crystal; symmetry; system; functional; remark; highest optical phonon frequency at Γ [cm⁻¹]; expt.
Rb2KTeH; P4/mmm; +3% uniaxial strain along [100]; SG4; without LO-TO splitting; 687; -
In2Mg2O5; #160; +1.5% [0001] uniaxial strain; DFT (PBEsol); without LO-TO splitting; 675; -
AlZr4CN4; #44; -; MACE-MPA-0 (machine-learned potential); without LO-TO splitting; 529; -
InFeMgO4; #74; -; r²SCAN+U; without LO-TO splitting; 679; -
chalcopyrite ZnGeSb2; -; under biaxial strain of -3% in the (001) plane; DFT (PBEsol); without LO-TO splitting; 228; -
PtLiRbF6; #149; -; DFT (r2SCAN); without LO-TO splitting; 592; -
Ti3Cu4; I4/mmm; -1% biaxial strain in the (001) plane; EAM (force field); "doubtful: it relaxed to a cell whose proportions differ from the given one's by over 8%; without LO-TO splitting"; 278; -
ordered In0.6Al0.4As; #119; at the lattice parameters of In3Al2P5; DFT (PBEsol); without LO-TO splitting; 389; -
Al3CoPt2Ti3; #189; -; hybrid DFT (HSE06); without LO-TO splitting; 390; -
LaZnGa; P63/mmc; -; DFT (PBEsol); without LO-TO splitting; 194; -
In2LaRbCl6; #146; under biaxial strain of -0.8% in the (10-10) plane; DFT (r2SCAN); without LO-TO splitting; 243; -
Hf2Ge; #140; strained +1.5% in shear between [001] and [110]; DFT (PBEsol); without LO-TO splitting; 259; -
VNbTi2O8; #10; -; MACE-MPA-0 (machine-learned potential); without LO-TO splitting; 768; -
TaTi2S5Se; #156; external pressure of 1.5 GPa; r²SCAN+D3(BJ); without LO-TO splitting; 413; -
ordered Ba0.5Ca0.5LiZn; #164; -; DFT (PBEsol); without LO-TO splitting; 309; -
Hg3PbS4; #121; -; hybrid DFT (HSE06); without LO-TO splitting; 275; -
PtSn2S3Se3; #156; external pressure of 2 GPa; PET-OMAD-S+D3(BJ) (machine-learned potential); "doubtful: it relaxed to a cell whose proportions differ from the given one's by over 8%; without LO-TO splitting"; 324; -
ordered AlP0.25As0.5Sb0.25; #121; +1% [100] uniaxial strain; GFN1-xTB (tight binding); without LO-TO splitting; 414; -
ZrBaF6; #225; -; DFT-LDA; without LO-TO splitting; 630; -
ordered Rb0.5K1.5ZnAsH; #6; -2.4% [001] uniaxial strain; DFT (PBEsol); without LO-TO splitting; 1295; -
InPtCa2N; #123; -; hybrid DFT (HSE06); without LO-TO splitting; 521; -
Ti2CN; R-3m; -; DFT (r2SCAN); without LO-TO splitting; 715; -
La2NiP2; I4/mmm; -; DFT (r2SCAN); without LO-TO splitting; 414; -
4H-ZnS; P63mc; +4.5% shear strain between [1-100] and [11-20]; DFT (r2SCAN); without LO-TO splitting; 341; unstrained ZnS (F-43m): highest zone-centre phonon = 277.5 cm⁻¹ (16 K, Raman scattering)
V2ZrN; Cmmm; -; DFT (r2SCAN); without LO-TO splitting; 624; -
zinc-blende ZnSe; F-43m; at 1 GPa; N12-SX; without LO-TO splitting; 215; ZnSe (zinc blende, F-43m) at ambient pressure: highest zone-centre phonon = 205 cm⁻¹ (powder, 300 K, Raman scattering)
Sr2HFCl2; #115; -; hybrid DFT (HSE06); without LO-TO splitting; 897; -
ordered Hf0.25Zr0.75CoPdIn; #215; -; MACE-MPA-0 (machine-learned potential); without LO-TO splitting; 183; -
ScBr2Cl; #1; -; r²SCAN+D3(BJ); without LO-TO splitting; 330; -
GaIn5P5As; #156; (11-20)-plane biaxial strain: +2%, cell clamped out of plane; GFN1-xTB (tight binding); without LO-TO splitting; 338; -
Rh2SrGe2; #139; -; DFT (r2SCAN); without LO-TO splitting; 258; -
MnK2Cl4Br2; #139; -; MACE-MPA-0 (machine-learned potential); without LO-TO splitting; 324; -